alpha-SnS: theory against experiment

Longitudinal speed of sound: expt.: 3715 m/s, or 3.715 km/s (ultrasonic pulse echo) | calculated: OFR2 3.44 km/s; DFT-PBE 3.06 km/s; DFT-r2SCAN 3.14 km/s; DFT (LDA) 3.82 km/s; revPBE+D3 3.77 km/s; PBE+D3 3.62 km/s; BEEF-vdW 2.93 km/s; vdW-DF2 2.84 km/s; BLYP 1.7 km/s; revPBE 2.47 km/s; RPBE 1.98 km/s; DFT-PBEsol 3.66 km/s; vdW-DF-cx 3.69 km/s; optB86b-vdW 3.53 km/s
Thermal expansion at 300 K: expt.: 14.1 10⁻⁶/K (α, 300 K, average over axes) | calculated: DFT-r2SCAN 14.09 10⁻⁶/K
Entropy at 300 K: expt.: 77 J/(mol K) (standard entropy, B29, 298.15 K); 76.99 J/(mol K) (standard entropy, 298 K) | calculated: DFT-r2SCAN 77.16 J/(K mol SnS)
Poisson's ratio: expt.: 0.37 (ultrasonic pulse echo); 0.251 (polycrystal, 97% dense, ultrasonic longitudinal and transverse speeds) | calculated: rVV10 0.26; r²SCAN+rVV10 0.226; DFT (LDA) 0.249; DFT-r2SCAN 0.212; rev-vdW-DF2 0.236
Electronic dielectric constant: expt.: 19 (single crystal, along b, 300 K, oscillator fit to polarised far-infrared reflectivity); 14 (single crystal, along c, 300 K, oscillator fit to polarised far-infrared reflectivity) | calculated: DFT-HSE06 11.1; DFT-r2SCAN 12.45; DFT-PBEsol 18.3; r²SCAN+D3 12.3; r²SCAN with independent particles and optB86b-vdW's gap 15; DFT-PBE 13.3; r²SCAN+rVV10 shifted to the HSE06 gap 12.2; r²SCAN+rVV10 and r²SCAN 12.46; DFT (LDA) 19.7; RPBE 9.09; HSE06, on the structure from optB88-vdW 11.83; r²SCAN+rVV10 with independent particles and G0W0's gap, on the r²SCAN+rVV10 structure 11.6; r²SCAN+rVV10 with independent particles and HSE06's gap, on the r²SCAN+rVV10 structure 12.2; PBE0 10.5
Formation energy: expt.: -100 kJ/mol, or -0.518 eV/atom (formation enthalpy, 298 K) | calculated: PET-MAD (a learned potential that was trained on r²SCAN), at its own relaxed structure and not DFT's -0.479 eV/atom; HSE06, corrected for spin-orbit coupling -0.43 eV/atom; DFT-PBE -0.455 eV/atom; BLYP -0.456 eV/atom; r²SCAN+D3 -0.517 eV/atom; BEEF-vdW -0.503 eV/atom; DFT-PBEsol -0.487 eV/atom; BEEF-vdW, with its ensemble's spread -0.503 eV/atom; DFT-HSE06 -0.441 eV/atom; B3LYP -0.462 eV/atom; PBE0 -0.445 eV/atom; PET-OMat-S (machine-learned potential) -0.458 eV/atom; DFT (LDA) -0.565 eV/atom; r²SCAN0 -0.458 eV/atom
Electron mobility at 300 K: expt.: 13 cm²/(V s) (orthorhombic) | calculated: PBEsol on HSE06 bands + spin-orbit coupling 207.5 cm²/(V s)
Electron mass: expt.: 0.45 m_e (density-of-states, approximate) | calculated: rVV10 0.217 m_e; DFT-r2SCAN 0.27 m_e; HSE06 with spin-orbit coupling where it matters 0.25 m_e; DFT (LDA) 0.174 m_e; rev-vdW-DF2 0.192 m_e; revPBE 0.189 m_e; r²SCAN+rVV10 0.26 m_e; optB88-vdW 0.192 m_e; LAK 0.304 m_e
Static dielectric constant: expt.: 32 (orthorhombic, distorted NaCl) | calculated: PBE0 24; r²SCAN+D3 27; DFT-PBEsol 44.9; r²SCAN and r²SCAN+rVV10 27.6; RPBE 17.7; PBE+D3 42.3; revPBE 22.1; DFT (LDA) 47.5; revPBE+D3 48.5; DFT-HSE06 25.6; DFT-r2SCAN 23.1; DFT-PBE 29.6; B3LYP 12.6; r²SCAN+rVV10 27.6
Hole mobility at 300 K: expt.: 90 cm²/(V s) (295 K) | calculated: PBEsol on HSE06 bands + spin-orbit coupling 35.55 cm²/(V s)